r2SCAN gives Cu$_2$ZnSiSe$_4$ (space group Pmn2$_1$) an average on-site force constant of Cu of 67 N/m, an average on-site force constant of Zn of 90 N/m, an average on-site force constant of Si of 222 N/m and an average on-site force constant of Se of 150 N/m. HSE06 gives Ir$_2$O$_3$ (iridium oxide) (space group R$\bar{3}$c) a calculated band gap of 2.62 eV. r2SCAN predicts that Ba$_6$Ag$_3$O (barium silver oxide) (space group Cmc2$_1$) has an average Bader volume per Ba atom of 38.7 Å^3, an average Bader volume per Ag atom of 56.0 Å^3 and an average Bader volume per O atom of 19.8 Å^3. r²SCAN+rVV10 gives SrLa2AlN (space group P4/mmm) an ε″ (interband, 0.5 eV) of 24, an ε″ (interband, 0.75 eV) of 16, an ε″ (interband, 1 eV) of 18, an ε″ (interband, 1.25 eV) of 20, an ε″ (interband, 1.5 eV) of 18 and an ε″ (interband, 2 eV) of 18. r2SCAN predicts that Sc$_4$GeAsTe$_2$ (space group P2/m) has a second-order elastic constant C$_{11}$ of 141 GPa, a second-order elastic constant C$_{12}$ of 39.1 GPa, a second-order elastic constant C$_{13}$ of 48.1 GPa, a second-order elastic constant C$_{22}$ of 141 GPa, a second-order elastic constant C$_{23}$ of 48.7 GPa and a second-order elastic constant C$_{33}$ of 127 GPa. RPA@r²SCAN gives YGaCO (space group R$\bar{3}$m) an E$_f$ of -1.59 eV per atom. HISS gives TaWTi$_2$Si$_4$ (tantalum tungsten titanium silicide) (space group Pmm2) a DOS within ~0.2 eV of E$_F$ of 0.304 states/eV per atom. r2SCAN predicts that Cs$_2$B$_6$H$_6$ (space group Fm$\bar{3}$m) has a volume of 15.7 Å³ per atom. In the lab, Cs2B6H6 (Fm-3m) shows a volume of 15.62 Å³/atom (diffraction).